First-principles data

Within HSE06, RbLiTeI6 [P312, no. 149] is found to have a calculated electronic band gap of 2.53 eV. Mg6S2SeTe3 [P3m1, no. 156] was studied in LAK, where its calculated electronic band gap equals 2.38 eV. PbZnSe2 [I-42d, no. 122] was studied in PBEsol0, where its calculated electronic band gap equals 2.09 eV. Within HSE06, eulytite (Bi4Si3O12) is found to have a calculated electronic band gap of 5.37 eV. In experiments on Bi4Si3O12 (I-43d), the optical gap is 4.35 eV (single crystal, transmission cut-off wavelength). C10H6Br2O2S3 [P-1] was studied in HSE06, where its calculated electronic band gap equals 3.47 eV. Within r²SCAN+rVV10, RbPa2S5 [Immm, no. 71] is found to have a calculated electronic band gap of 0.00 eV. CdMn2O4 [Imma, no. 74] was studied in PBEsol, where its calculated electronic band gap equals 0.00 eV. Within HSE06, Bi2WO6 [Aea2, no. 41] is found to have a calculated electronic band gap of 3.55 eV.